Simulation summary

DFT (r2SCAN) predicts that VK₂S₂F (No. 164) has a V magnetic moment of 1.80 Bohr magnetons.
DFT (r2SCAN) predicts that LaY2Pt (Cmcm) has a La magnetic moment of 0.13 Bohr magnetons and an Y magnetic moment of 0.12 Bohr magnetons.
r2SCAN+rVV10 predicts that EuSrBr₂F₂ (No. 99) has a Eu magnetic moment of 6.77 Bohr magnetons.
r2SCAN+U gives KCrC₂O₆ (No. 148) a Cr magnetic moment of 2.47 Bohr magnetons.
DFT (r2SCAN) gives Cu₃RhNi₂ (No. 11) a Rh magnetic moment of 0.64 Bohr magnetons.
r2SCAN+U gives WCrSr₂O₆ (No. 14) a Cr magnetic moment of 2.31 Bohr magnetons and a W magnetic moment of -0.40 Bohr magnetons. Measurements on WCrSr2O6 (Fm-3m) find an ordered moment of -0.33 μB (powder, for W, XMCD sum rules).
r2SCAN+rVV10 predicts that RhMgF₆ (No. 12) has a Rh magnetic moment of 0.57 Bohr magnetons.
DFT (r2SCAN) predicts that In₂PdCe (No. 63) has a Ce magnetic moment of 1.06 Bohr magnetons.
DFT (r2SCAN) gives Al₂₀Cr₂Ca (No. 227) a Cr magnetic moment of 1.71 Bohr magnetons.
r2SCAN+U predicts that RuMnCaO₆ (No. 149) has a Mn magnetic moment of 2.53 Bohr magnetons, a Ru magnetic moment of -1.06 Bohr magnetons and an O magnetic moment of -0.06 Bohr magnetons.
DFT (r2SCAN) gives CeCaH₅ (No. 109) a Ce magnetic moment of 0.87 Bohr magnetons.
r2SCAN+U predicts that UCa₂Na₃O₆ (No. 12) has a U magnetic moment of 0.90 Bohr magnetons.
r2SCAN+U gives LiFeP3O9 (P212121) a Fe magnetic moment of 3.48 Bohr magnetons.
DFT (r2SCAN) predicts that Fe3Ni2Rh3 (Immm) has a Ni magnetic moment of 0.90 Bohr magnetons.
DFT (r2SCAN) gives Mn₂SbAs (No. 187) a Mn magnetic moment of 3.84 Bohr magnetons, a Sb magnetic moment of -0.19 Bohr magnetons and an As magnetic moment of -0.15 Bohr magnetons.
DFT (r2SCAN) predicts that W₃Ti₂ (No. 166) has a Ti magnetic moment of 0.20 Bohr magnetons.
DFT (r2SCAN) gives CoFe₃Y₂ (No. 166) an Y magnetic moment of -0.51 Bohr magnetons, a Fe magnetic moment of 2.68 Bohr magnetons and a Co magnetic moment of 1.63 Bohr magnetons.
DFT (r2SCAN) gives LiSrPdF6 (C2) a Pd magnetic moment of 0.61 Bohr magnetons.
r2SCAN+U predicts that USr₆O₈ (No. 225) has a U magnetic moment of 1.63 Bohr magnetons.
DFT (r2SCAN) predicts that Mn₃Hf₂Si (No. 194) has a Hf magnetic moment of -0.29 Bohr magnetons.
DFT (r2SCAN) predicts that HfAg₂CsF₈ (No. 12) has an Ag magnetic moment of 0.30 Bohr magnetons.
r2SCAN+rVV10 predicts that SrScAs (I4/mmm) has a Sr magnetic moment of 0.05 Bohr magnetons and a Sc magnetic moment of 0.46 Bohr magnetons.
r2SCAN+U predicts that CrInBi₂O₆ (No. 14) has a Cr magnetic moment of 2.46 Bohr magnetons.
DFT (r2SCAN) predicts that YCe₂N₃ (No. 71) has a Ce magnetic moment of 0.57 Bohr magnetons.
r2SCAN+U gives NiCoAsO6 (P-31c) a Ni magnetic moment of 1.77 Bohr magnetons, a Co magnetic moment of 0.91 Bohr magnetons and an O magnetic moment of 0.19 Bohr magnetons.
r2SCAN+U+rVV10 gives InNiRbBr₆ (No. 149) a Ni magnetic moment of 1.65 Bohr magnetons and a Br magnetic moment of 0.04 Bohr magnetons.
DFT (r2SCAN) predicts that Hf3FeCo8 (R3m) has a Fe magnetic moment of 3.13 Bohr magnetons.
DFT (r2SCAN) predicts that AuLa₅Ge₂ (No. 140) has a Ge magnetic moment of -0.03 Bohr magnetons.
DFT (r2SCAN) gives PuNaSeS (No. 160) a Pu magnetic moment of 4.76 Bohr magnetons, a Se magnetic moment of -0.07 Bohr magnetons and a S magnetic moment of -0.06 Bohr magnetons.
DFT (r2SCAN) gives SnInSc₆ (No. 123) an In magnetic moment of -0.06 Bohr magnetons and a Sn magnetic moment of -0.07 Bohr magnetons.
DFT (r2SCAN) gives TaNbNi14 (P4/mmm) a Ta magnetic moment of -0.06 Bohr magnetons and a Nb magnetic moment of -0.09 Bohr magnetons.
DFT (r2SCAN) predicts that CoFeSrSi₂ (No. 119) has a Fe magnetic moment of 1.41 Bohr magnetons and a Co magnetic moment of -0.75 Bohr magnetons.